When PdTiTeO6 in P-31c (at 600 K) is calculated with r²SCAN, the lattice thermal conductivity along the a axis within a single 100 nm grain is 3.5 W/(m K), the lattice contribution to the thermal conductivity along b within one grain of size 100 nm is 3.5 W/(m K) and the lattice thermal conductivity along the c axis within a single 100 nm grain is 2.8 W/(m K).
When La4NiPt3Sn2 in Cm (+2% biaxial strain in the (010) plane, other dimensions held) is calculated with r²SCAN, the R at 589 nm is 50.16 %, the index of refraction at 589 nm is 2.971, the k (589 nm) is 2.841, the index of refraction at 193 nm is 1.146 and the k (193 nm) is 2.059.
We ran r²SCAN on Hg1 Se2 Ta14 Te2 in P-4m2 and found that its ΔHf is -0.24 eV per atom.
When CuCrZrS4 in P2/m is calculated with r²SCAN, the minimum Cu–S interatomic distance is 2.37 Å, the minimum Cr–S interatomic distance is 2.44 Å and the minimum Zr–S interatomic distance is 2.55 Å.
We ran r²SCAN+rVV10 on C18H18N8Pd in P-1 and found that its elastic modulus c44 is 9.7 GPa, its elastic modulus c55 is 9.0 GPa, its elastic modulus c66 is 9.6 GPa, its elastic modulus c14 is 0.8 GPa, its elastic modulus c15 is -0.1 GPa and its elastic modulus c16 is 0.0 GPa.
When C1 Ga1 Sc2 V1 in P4/mmm is calculated with r²SCAN, the mean Bader basin volume V_Bader of Sc is 11.0 Å^3, the mean Bader basin volume V_Bader of V is 14.2 Å^3, the mean Bader basin volume V_Bader of Ga is 29.2 Å^3 and the mean Bader basin volume V_Bader of C is 15.1 Å^3.
When K4Ni3F10 in I4/mmm is calculated with HSE, the maximum absolute local magnetic moment on Ni (atomic-sphere integration) is 1.75 μB.
When Cu2MnAl (Fm-3m) is measured, the saturation moment per atom is 0.95 μB (moment per Mn). We ran B3LYP on Cu2MnAl Heusler alloy in Fm-3m and found that its magnetic moment per atom is 0.91 Bohr magnetons per atom.
When a neutral vacancy on the Zn sublattice in In1 Ni1 Ti1 Zn1 in F-43m (32-atom supercell) is calculated with GGA-PBEsol, the average DOS within approximately ±0.4 eV of the Fermi level is 0.523 states/eV per atom.
When conduction-band electrons in Mg3 S2 Se1 in Immm is calculated with HSE06+SOC, the S (600 K, doping 1e+18 cm⁻³) is -535 μV K⁻¹, the S (600 K, doping 1e+19 cm⁻³) is -339 μV K⁻¹, the S (600 K, doping 1e+20 cm⁻³) is -157 μV K⁻¹ and the S (600 K, doping 1e+21 cm⁻³) is -44 μV K⁻¹.
When Mn12 P7 Tb2 in P-6 is calculated with r²SCAN, the mean Bader charge on terbium atoms is 1.55 e, the mean Bader charge on manganese atoms is 0.58 e and the mean Bader charge on phosphorus atoms is -1.45 e.
We ran r²SCAN+rVV10 on Y6Ge2AsSe3 in C2/m and found that its reflectance at a wavelength of 450 nm is 32 %, its reflectance at a wavelength of 550 nm is 33 %, its reflectance at a wavelength of 633 nm is 35 % and its reflectance at a wavelength of 650 nm is 35 %.
We ran r²SCAN on Au3InGaSn in P21/m and found that its ε2^inter(0.5 eV) is 163, its ε2^inter(0.75 eV) is 85, its ε2^inter(1 eV) is 60, its ε2^inter(1.25 eV) is 46, its ε2^inter(1.5 eV) is 38 and its ε2^inter(2 eV) is 21.
When hole transport in Ag2 Si2 Sr1 in I4/mmm is calculated with r²SCAN+SOC (remark: The undoped crystal's own electrons and holes change the coefficient by 10 μV/K or more up to 10²⁰ per cm³ at 300 K, up to 10²¹ at 600 K and up to 10²¹ at 900 K, and the second set's often at heavier doping and lower temperature too. Those values hang on the overlap, and on giving electrons and holes the same relaxation time. r2SCAN can close a real gap), the S (300 K, doping 1e+18 cm⁻³) is 0 μV K⁻¹, the S (300 K, doping 1e+19 cm⁻³) is 0 μV K⁻¹, the S (300 K, doping 1e+20 cm⁻³) is 0 μV K⁻¹ and the S (300 K, doping 1e+21 cm⁻³) is -1 μV K⁻¹.
Experimentally, NbAs (I41md) has a volume of 17.39 Å³/atom (diffraction). When niobium monoarsenide in P-6m2 is calculated with r²SCAN, the mean atomic volume is 17.6 Å3/atom.
We ran r²SCAN on Ga2 Pd1 Pt5 in Pbam and found that its bulk resistivity times mean free path along the axis where the product is largest is 12.9 ×10⁻¹⁶ Ω m².
When manganese(III) bromide in P-1 is calculated with r²SCAN+U+rVV10 shifted to the HSE06 gap, the refractive index for 589 nm light polarised at an angle of 28° to the a-axis is 2.66, the refractive index at 34° from [001] at a wavelength of 589 nm is 2.42 and the 589 nm refractive index along an indicatrix axis inclined at 54° to b is 1.94.
We ran r²SCAN on Ir1 Rh2 Sn4 in C2/m and found that its mean Bader charge on rhodium atoms is -0.75 e, its mean Bader charge on iridium atoms is -1.14 e and its mean Bader charge on tin atoms is 0.66 e.
We ran HSE on Zr-site Nb in O8 Si1 Zr3 in I-42m (4d site at (0, 0.5, 0.25)) and found that its E(+/0) - E_VBM is 3.72 eV, its E_CBM - E(+/0) is 1.94 eV, its E(0/-) - E_VBM is 4.37 eV and its E_CBM - E(0/-) is 1.28 eV.
We ran r²SCAN on O4 Sr2 Zr1 in Pbam (600 K) and found that its phonon frequency at 50% of cumulative κ_lat (grain size 100 nm) is 90 1/cm and its phonon frequency at 90% of cumulative κ_lat (grain size 100 nm) is 277 1/cm.
We ran r²SCAN+rVV10 on Br4 Ga1 K2 Tl1 in P2/m and found that its hole effective mass at 5° from the a axis is 2.8 m_e, its effective mass of holes in the b direction is 4.6 m_e and its hole mass 5° off the ab-plane normal is 8.9 m_e.
We ran r²SCAN+D4 on Bi1 Sb3 Te6 in Pm and found that its mean atomic volume is 33.7 Å3/atom.
We ran r²SCAN on Mn1 Nb2 Rh3 in Cmmm and found that its electric field gradient Vzz at Nb is 1.40 ×10²¹ V/m², its electric field gradient asymmetry η at the niobium nucleus is 0.09, its Nb quadrupolar coupling magnitude is 10.9 MHz, its highest-frequency Nb NQR line is 1.81 MHz, its electric field gradient Vzz at Mn is 1.02 ×10²¹ V/m² and its electric field gradient asymmetry η at the manganese nucleus is 0.59.
When hole transport in Al2 F9 Sc1 in P-3m1 is calculated with HSE06+SOC, the (S²σ/τ)_max at T = 300 K is 38 ×10¹⁰ W/(m K² s), the (S²σ/τ)_max at T = 600 K is 52 ×10¹⁰ W/(m K² s) and the (S²σ/τ)_max at T = 900 K is 58 ×10¹⁰ W/(m K² s).